Calculated properties

Calculations on Sc4MgRh5 (P4/mmm) with DFT-r2SCAN yield a Sc 3d partial density of states at the Fermi level per eV per Sc atom of 0.24 and a Rh 4d partial density of states at the Fermi level per eV per Rh atom of 0.15.

With r2SCAN+U, we obtain for Mn2OF3 (Pnma) an energy above the convex hull of 57 meV per atom and a mass per unit volume of 3.86 g cm⁻³.

Calculations on FeVF4 (Cmmm) with r2SCAN+U yield a net spin moment of 0.17 μB/atom.

With DFT-r2SCAN, we obtain for Sc8CuGa2 (C2/m) a relative change in magnetic moment per unit volumetric strain, (dM/M)/(dV/V) of 2.40 and a bulk modulus (K) of 66.8 GPa.

With r2SCAN+rVV10 with HSE06 band edges, we obtain for a Se antisite on the Tl site in Tl2GeSe3 (P-1) (2i site, fractional coordinates 0.11, 0.44, 0.33, growth regime where this defect forms most readily) an E_f(q = +1, EF = E_VBM) of 0.66 eV, an E_f(q = 0, EF = E_VBM) of 1.42 eV and an E_f(q = -1, EF = E_VBM) of 1.97 eV.

Calculations on Ti2Ru3Bi2 (R3m) with DFT-HSE06 yield a calculated bandgap of 0.80 eV.

With DFT-r2SCAN, we obtain for Ni2IrPt (R-3m) an interband ε2 at 3 eV of 13 and an interband ε2 at 5 eV of 5.6.

With DFT-r2SCAN, we obtain for NiPd3 (P63/mmc) a nickel electric field gradient (Vzz) of -0.29 ×10²¹ V/m², an asymmetry parameter η of the Ni EFG tensor of 0.00, a Ni quadrupolar coupling constant CQ (absolute value) of 1.13 MHz and a highest NQR transition frequency for Ni of 0.565 MHz.

With DFT-r2SCAN, we obtain for Pr2Cu7Al3 (P2/m) an electrical resistivity at 300 K of 19.3 μΩ-cm.

Calculations on Cs2IF7 (C2/c) with DFT-r2SCAN yield a cell volume per atom of 19.2 Å^3/atom.

With DFT-r2SCAN, we obtain for Nb6Mo5Al (Immm) an aluminum electric field gradient (Vzz) of 0.21 ×10²¹ V/m², an asymmetry parameter η of the Al EFG tensor of 0.20, an Al quadrupolar coupling constant CQ (absolute value) of 0.748 MHz and a highest NQR transition frequency for Al of 0.223 MHz.

Calculations on Na3Mn2CrTe6 (C2/m) with r2SCAN+rVV10 yield a resistivity–mean free path product along the worst axis of 88.3 ×10⁻¹⁶ Ω m² and a transport spin polarization of 100 %.

Calculations on Mn2VTe5 (P-1) with r2SCAN+rVV10 yield a net spin moment of 1.15 μB/atom.

With DFT-r2SCAN, we obtain for Ti2Ni2GaBi (I-42d) a density of states effective mass for electrons of 1.2 m₀, an effective density of states in the conduction band at 300 K of 3.5e+19 cm⁻³, a CB1–CB2 separation of 0.00 eV, a hole mass of 1.4 m₀, a hole DOS mass mdh of 4.4 m₀ and an effective density of states for holes at T = 300 K of 2.3e+20 cm⁻³.

Calculations on PdPt3Se8 (R-3m) with HSE06+SOC yield an undoped Seebeck coefficient at 300 K in the density-of-states scattering model of -154 uV/K, an undoped Seebeck coefficient at 600 K in the density-of-states scattering model of -107 uV/K and an undoped Seebeck coefficient at 900 K in the density-of-states scattering model of -83 uV/K.

With DFT-r2SCAN, we obtain for GdMgPd (P-62m) a real part of the relative permittivity at 633 nm of -9.4 and a dielectric loss factor ε″ at 633 nm wavelength of 15.

With r2SCAN+U, we obtain for YCu3V4O12 (C2/m) a u_rms(Y) along a at 298 K of 0.079 angstrom, a root-mean-square displacement of yttrium atoms along b at 298 K of 0.080 angstrom, a u_rms of Y along c at 298 K of 0.082 angstrom, a u_rms(Cu) along a at 298 K of 0.069 angstrom, a root-mean-square displacement of copper atoms along b at 298 K of 0.068 angstrom and a u_rms of Cu along c at 298 K of 0.071 angstrom.

With DFT-r2SCAN, we obtain for LaNb2Ge2 (I4/mmm) an enthalpy of formation of -0.68 eV per atom.

With HSE06+D3(BJ), we obtain for Te on the At site in BiSAt (P2_1/m) (on 1 of 8 sublattice sites) (remark: doubtful: a hybrid seldom loses a moment, so this one has probably kept a false state from its start) a calculated maximum gap around the Fermi energy of 1.635 eV, a calculated energy gap between occupied and unoccupied states of 0.000 eV, a total magnetization of the cell of 0.008 μ_B and a largest local spin magnetic moment μ_spin of 0.031 μ_B.

With DFT-r2SCAN, we obtain for Ti2N (Pmmn) (same cell size and shape as Mo2N) a D(E) averaged from about 0.2 eV below to about 0.2 eV above EF of 0.869 states/eV per atom, an orientationally averaged unscreened plasma frequency of 3.767 eV and a (ρλ)_avg over directions of 10.20 10⁻¹⁶ Ω m².

Calculations on Na2ZnBr4 (Cmmm) (+2% (001) biaxial strain) with HSE06+BSE yield an Eb^exc of the direct-exciton ground state of 0.921 eV, a lowest dipole-allowed exciton energy of 3.726 eV and a refractive index at 589 nm including excitonic effects of 1.970.

With r2SCAN+D3(BJ), we obtain for C2H7N3O2 (P-1) (+1.2% (010) biaxial strain) a cell volume per atom of 7.7 Å^3/atom. Measurements on unstrained C2H7N3O2 (P-1) find a volume of 7.98 Å³/atom (293 K, diffraction).

Calculations on Li3PaS4 (P2/c) with DFT-r2SCAN yield a mean net atomic charge of Li from Bader analysis of 0.91 e, a mean net atomic charge of Pa from Bader analysis of 2.34 e and a mean net atomic charge of S from Bader analysis of -1.27 e.

With r2SCAN+rVV10, we obtain for Sn3O4 (P21/c) (at 600 K) a cubic anharmonicity of the forces at classical thermal amplitudes as a percentage of the harmonic term of 23, a four-phonon scattering as a percentage of all scattering of heat-carrying phonons of 9 and a percentage contribution of tunneling to thermal conductivity of 7.

Calculations on Zr3ZnIn (P2_1/m) with DFT-r2SCAN yield a single-crystal elastic constant C11 of 152 GPa, a single-crystal elastic constant C12 of 101 GPa, a single-crystal elastic constant C13 of 49.1 GPa, a single-crystal elastic constant C22 of 151 GPa, a single-crystal elastic constant C23 of 63.6 GPa and a single-crystal elastic constant C33 of 214 GPa.

Calculations on the (001) surface of InSiSe3 (C2/m) (ending in Se over Si) with r2SCAN+rVV10 yield a surface energy per unit area of 0.14 J m-2.

Calculations on ordered Cd0.875Mg0.125Se0.125Te0.875 (R3m) with SevenNet-0 (machine-learned potential) yield a lowest optical phonon frequency at Γ (imaginary shown as negative) of 13.55 cm-1.

Calculations on Sc2CoIn (P4/mmm) with DFT-r2SCAN yield a compression modulus of 85 GPa.

Calculations on Ag4Br5Cl2 (P-1) with r2SCAN+rVV10 yield an Ag 4d partial density of states at the Fermi level per eV per Ag atom of 0.38, a Br 4p partial density of states at the Fermi level per eV per Br atom of 0.50 and a Cl 3p partial density of states at the Fermi level per eV per Cl atom of 0.46.

With r2SCAN+DMFT at 600 K, we obtain for BaSr2Cu3O6 (P6/mmm) (double counting: following, kelvin: 600) a spectral weight on magnetic ions normalised to the total at the poorer edge of the DMFT energy gap, assigned 0 if there is no gap or a broad band sets it of 0.00 %.

Calculations on a Zn vacancy defect in orthorhombic ZnGeN2 with DFT-HSE06 yield a trap level Et − Ev (2-/-) of 1.39 eV and a trap depth Ec − Et (2-/-) of 1.86 eV.

Calculations on NaCO3 (R-3c) with DFT-HSE06 yield a calculated bandgap of 0.00 eV.